Experimental results

By experiment, one obtains for PdSe (P42/mbc, 48 atoms per cell, 153 K, diffraction) a unit cell volume of 936 Å³.
Measurements on CoSb3 (skutterudite, Im-3, 32 atoms per cell, ceramic, powder X-ray diffraction) yield a unit cell volume of 738 Å³.